DFT results

Calculations on Sr₂V₃O₁₈Se₅ (Pnma) with HSEsol yield a mean atomic volume of 14 Å³ per atom. Experiment gives it a volume of 14.57 Å³/atom (293 K, diffraction).
With MACE-MPA-0 (machine-learned potential), we obtain for LaAgZnGa2 (F222) a mean atomic volume of 21 Å³ per atom.
Calculations on Al₃GaZn₄ (R3̄m) with r2SCAN yield a mean atomic volume of 15 Å³ per atom.
With WC, we obtain for HgCd₃Se₄ (Amm2) a mean atomic volume of 28 Å³ per atom.
With rVV10, we obtain for HfCl2 (Fmm2) a mean atomic volume of 21 Å³ per atom.
Calculations on FeRbCl₃ (Pm3̄m) with PET-OMat-S (machine-learned potential) yield a mean atomic volume of 25 Å³ per atom.
With r²SCAN+U+rVV10, we obtain for Mn₂CdCs₃Cl₉ (P3̄m1) a mean atomic volume of 27 Å³ per atom.
Calculations on Ta₂ThO₇ (C2/m) with r2SCAN yield a mean atomic volume of 12 Å³ per atom.
With HSE06, we obtain for AlGa₂As₃ (Cmc2₁) (Cmc21 ordering, 33% unlike pairs) a mean atomic volume of 23 Å³ per atom.
Calculations on AlNi₂Dy₂ (Immm) with r2SCAN yield a mean atomic volume of 18 Å³ per atom.
Calculations on Ga₄CuY₅ (P4/mmm) with r2SCAN yield a mean atomic volume of 22 Å³ per atom.
With r²SCAN+rVV10, we obtain for CsKPo (P4/nmm) a mean atomic volume of 49 Å³ per atom.